DFT results

r²SCAN run on WCo2Ni6 (space group C2/m) finished: Fermi-level density of states g(EF) in the presence of SOC = 0.97 per eV per atom, spin-orbit-corrected cohesive energy E_coh = 4.86 eV/atom
r²SCAN run on monoclinic ZnPtNi (space group C2/m) finished: saturation magnetization = 0.19 T, spin polarization ratio at the Fermi level = -44 %
HSE run on a-type KCuF3 (space group I4/mcm) finished: volume per atom = 13.8 Å3/atom; vs measured: volume = 13.48 Å³/atom (diffraction)
HSE run on tetragonal AlIn₄AgSe₈ (space group P4̄2m), neutral O interstitial, supercell size: 28 atoms finished: calculated width of the largest electronic gap close to EF = 1.335 eV, calculated ε(lowest unoccupied) − ε(highest occupied) = 1.335 eV
HSE run on monoclinic Al₂HgLi₂S₅ (space group Cm) finished: calculated direct gap Eg^dir = 3.38 eV
r²SCAN+rVV10 run on tetragonal Ti₅Si₄(101)/cubic CdTe(110) stack (remark: this method failed a lab check: work of separation) finished: W_sep = 1.50 J m-2
HSE run on orthorhombic TcCa₂LiN₄ (space group Pmn2₁) finished: calculated band gap = 3.24 eV
r²SCAN+rVV10 run on tetragonal PaAsSe (space group P4/nmm) finished: net magnetic moment μ = 0.00 μ_B/atom
r²SCAN run on tetragonal GaInMg₂Ba (space group I4mm) finished: real part of the dielectric function at 633 nm = -5.9, imaginary part of the dielectric constant at a wavelength of 633 nm = 20
r²SCAN+rVV10 run on monoclinic Sr₆SeS₅ (space group C2/m), at T = 300 K finished: median mean free path of heat-carrying phonons = 68 nm, median group velocity of heat-carrying phonons = 2.6 km/s, median phonon lifetime (heat-carrying modes) = 27 ps
HSE run on SrTi(PO4)2 (space group C2/c), (20-1) surface, ending in half a plane of SrO2 over 2 O, from the bulk band edges finished: VBM depth below vacuum = 8.85 eV
r²SCAN+rVV10 run on triclinic C₁₈H₂₈N₂O₂ (space group P1̄) finished: principal component of the electric field gradient at the oxygen site = 14.5 ×10²¹ V/m², O quadrupolar asymmetry parameter ηQ = 0.77, O quadrupolar coupling constant CQ (absolute value) = 8.98 MHz, highest nuclear quadrupole resonance frequency of oxygen = 2.47 MHz, principal component of the electric field gradient at the nitrogen site = -9.81 ×10²¹ V/m², N quadrupolar asymmetry parameter ηQ = 0.06
HSE06 + spin-orbit coupling run on rhombohedral Ir₃ScSi₇ (space group R3̄c), n-type conduction finished: 300 K Seebeck coefficient when doped to 1e+18 carriers per cubic centimeter = -43 uV/K, 300 K Seebeck coefficient when doped to 1e+19 carriers per cubic centimeter = -64 uV/K, 300 K Seebeck coefficient when doped to 1e+20 carriers per cubic centimeter = -107 uV/K, 300 K Seebeck coefficient when doped to 1e+21 carriers per cubic centimeter = -46 uV/K
r²SCAN+rVV10 run on melt-quenched amorphous (SnO₂)₀.₆₄₄(ZnO)₀.₂₂₆(Ga₂O₃)₀.₀₇₉(Al₂O₃)₀.₀₅₁ (remark: a learned potential made the glass) finished: Cahill-Pohl minimum thermal conductivity at 300 K = 1.0 W m⁻¹ K⁻¹, high-temperature minimum thermal conductivity (Cahill model) = 1.1 W m⁻¹ K⁻¹, longitudinal acoustic velocity = 5.44 km/s, shear wave velocity = 2.79 km/s
r²SCAN+rVV10 run on AgC2S2O6F6 (space group P-1) finished: energy cost of exfoliation per unit area (ΔE_exf) = 9.6 meV/Å^2, E_exfoliation = 12 meV per atom, single-layer ionisation potential = 7.42 eV, χ (monolayer) = 6.62 eV
r²SCAN run on marcasite-type osmium ditelluride finished: elastic stiffness constant C44 = 61.8 GPa, elastic stiffness constant C55 = 94.8 GPa, elastic stiffness constant C66 = 115 GPa